Simulation summary

Within r2SCAN+rVV10, Na4SbI [I41/amd] is found to have a calculated bandgap energy of 1.18 eV. NaCuSiS3 [Cc] was studied in DFT-r2SCAN, where its hydrostatic piezoelectric charge coefficient equals 2.4 pC/N, its maximum shear piezoelectric coefficient equals 12.4 pC/N, its maximum thickness-shear electromechanical coupling coefficient k² equals 2.9 % and its piezoelectric sensing figure of merit of a clamped film equals 4.7 GV/m. Within DFT-r2SCAN, RuCaF5 [P2_1/c] is found to have a volume per atom of 14.5 A^3/atom. Pt2PTe2 [P63/mmc] was studied in r2SCAN+rVV10, where its unscreened Drude plasma frequency ħω_p equals 4.19 eV, its lowest plasmon frequency equals 19.19 eV, its negative of the ratio of the real to the imaginary part of the permittivity at 633 nm equals 0.15, its αs (opaque sample) equals 37 %, its T_vis of a 10 nm film equals 22 % and its width of the hyperbolic region equals 0.00 eV. Sc3YS6 [P2_1/m] was studied in r2SCAN + SOC (remark: The undoped crystal's own electrons and holes change the coefficient by 10 μV/K or more up to 10¹⁸ per cm³ at 900 K, and the second set's often at heavier doping and lower temperature too. Those values hang on the gap, and on giving electrons and holes the same relaxation time. r2SCAN usually makes a gap too narrow. HSE06 gives these bands a gap of 1.55 eV), where its ni(600 K) equals 3.5e+15 cm^-3 and its ni(900 K) equals 1.8e+17 cm^-3. Within r2SCAN+rVV10, HfIn4Te4 [R-3] is found to have an E_hull of 77 meV atom⁻¹, an atomisation energy per atom of 3.48 eV/atom, a ρ of 6.81 g/cm³ and a formation enthalpy with spin-orbit coupling of -0.437 eV/atom. Within r2SCAN+rVV10 with HSE06 band edges, the Se_Ge defect in cristobalite-like GeSe2 [I-42d] (in the growth environment that most promotes this defect) is found to have a defect formation energy at the valence band maximum (q = +2) of 0.59 eV, a defect formation energy at the valence band maximum (q = +1) of 1.24 eV, a defect formation energy at the valence band maximum (q = 0) of 1.49 eV, a defect formation energy at the valence band maximum (q = -1) of 2.96 eV and a defect formation energy at the valence band maximum (q = -2) of 4.80 eV. Within r2SCAN+rVV10, the (112) surface plane of HfCu4Te4 [I-42m] (terminated by Hf over Te and, on the other side, terminated by Cu over 2 Cu, Cu and 3 Te) is found to have a mean surface excess energy per unit area of 0.61 J/m2, an empty surface state depth below EC of 0.78 eV and an azimuthally averaged mean surface stress (tensile > 0) of 0.0 N/m. Within DFT-r2SCAN, Ga2Ru4CrSc [P4/mmm] is found to have an ε1 at 633 nm of 3.7 and an imaginary relative permittivity (2nk) at 633 nm of 30. Within DFT-r2SCAN, Al3PtNb2 [P6_3/mmc] is found to have an ε1 at 633 nm of 4.3 and an imaginary relative permittivity (2nk) at 633 nm of 20. Within DFT-r2SCAN, Tc3Os [P63/mmc] is found to have a ΔHf of -0.07 eV/atom. Within DFT-r2SCAN, TiHfC [Pmmn] is found to have a DOS at EF with SOC of 0.56 per eV per atom and a cohesive energy including spin-orbit coupling of 6.80 eV/atom. Within optB88-vdW, orthorhombic perovskite FeSmO3 is found to have an a-axis length of 5.682 Å, a cell length b of 7.691 Å and a unit cell dimension c of 5.374 Å. Measurements on it find a = 5.592, b = 7.708, c = 5.399 Å (296 K, diffraction, on the paper's own axes). OsNiBa2O6 [Fm-3m] was studied in DFT-r2SCAN, where its DOS at EF with SOC equals 0.53 per eV per atom. Within DFT-r2SCAN, Ir2Co3 [P2/c] is found to have a DOS at EF with SOC of 0.87 per eV per atom and a cohesive energy including spin-orbit coupling of 5.27 eV/atom. Within DFT-r2SCAN, AlNi5Y12 [Immm] is found to have a volume per atom of 24.6 A^3/atom. Within DFT-r2SCAN, SnBaTeO6 [P312] (T/K = 300) is found to have a phonon frequency below which 50% of the heat is carried of 62 1/cm and a phonon frequency below which 90% of the heat is carried of 180 1/cm. Within DFT-PBEsol, ZnCuPtSr [R3m] is found to have a C13 of 22.85 GPa, a C33 of 93.94 GPa, a C44 of 15.11 GPa, a Poisson's ratio (Voigt–Reuss–Hill average) of 0.310, a longitudinal sound speed in the polycrystalline material of 3.536 km/s and a speed of sound (shear waves, polycrystal) of 1.856 km/s. Within DFT-r2SCAN, SnLaCa [I4/mmm] is found to have a DOS at EF with SOC of 0.27 per eV per atom. SmCe3Rb4S8 [R-3m] was studied in r2SCAN+rVV10, where its valence-band separation Ev1 − Ev2 within the VBM spin channel equals 0.00 eV and its E_VBM − E_VBM(opposite spin) equals 0.03 eV. The (001) surface plane of AsCl3 [P2_12_12_1] was studied in r2SCAN+rVV10, where its valence band maximum below the vacuum level equals 7.59 eV. Within DFT-r2SCAN, Ti2PdAgF11 [C2/m] is found to have an average on-site plus induced spin moment μs per Pd of 2 μ_B. Within r2SCAN+rVV10, PdH2S4O14 [P2_1/c] is found to have an average Bader charge of Pd of 1.30 e, an average Bader charge of H of 0.70 e, an average Bader charge of S of 3.99 e and an average Bader charge of O of -1.33 e. The O_i defect in Ga2Ba4O7 [P2_1/c] was studied in r2SCAN with HSE06 band edges (remark: further charges may be stable), where its ZPL energy for electron capture by the 0 charge state equals 2.95 eV and its classical barrier for nonradiative electron capture in the 0 charge state equals 0.01 eV. Within DFT-r2SCAN, the 151Eu Mössbauer spectrum of Eu2AmTaO6 [P21/c] is found to have a chemical isomer shift of europium with respect to EuF3 of -10.0 mm/s, a Eu quadrupole interaction eQV_zz of -15.46 mm/s, a main component Vzz of the EFG tensor at Eu of -12.3 ×10²¹ V/m² and an electric field gradient asymmetry η at the europium nucleus of 0.91. Within r2SCAN+rVV10, the (010) surface plane of Cs2TeO4 [Pnma] is found to have a surface energy γ of 0.31 J/m2. Ca2Ga3Ge [Cm] was studied in DFT-r2SCAN, where its ε1 at 633 nm equals 2.5 and its imaginary relative permittivity (2nk) at 633 nm equals 19. Si substituting for In in InGa3As4 [P3m1] (1 in 4) was studied in DFT-r2SCAN, where its calculated widest band gap in the vicinity of the Fermi level equals 0.592 eV and its calculated HOMO-LUMO energy gap ΔEHL equals 0.000 eV. In the lab, In0.25Ga0.75As (alloy, F-43m) shows a band gap of 1.18 eV (film, strained on GaAs, optical measurement). Mn5V3Si16 [P2_1/m] was studied in DFT-r2SCAN (remark: the magnetic order is undecided), where its net magnetization equals 0.08 Bohr magnetons per atom. MgTi4S8 [C2/m] was studied in DFT-r2SCAN, where its density of electronic states at εF equals 0.48 per eV per atom. InCu2Te3 [Imm2] was studied in r2SCAN+rVV10, where its ΔHf equals -0.24 eV/atom. UAgRbTe3 [Cmcm] was studied in r2SCAN+rVV10, where its modulus of the U atomic spin moment with SO coupling equals 2.03 μ_B.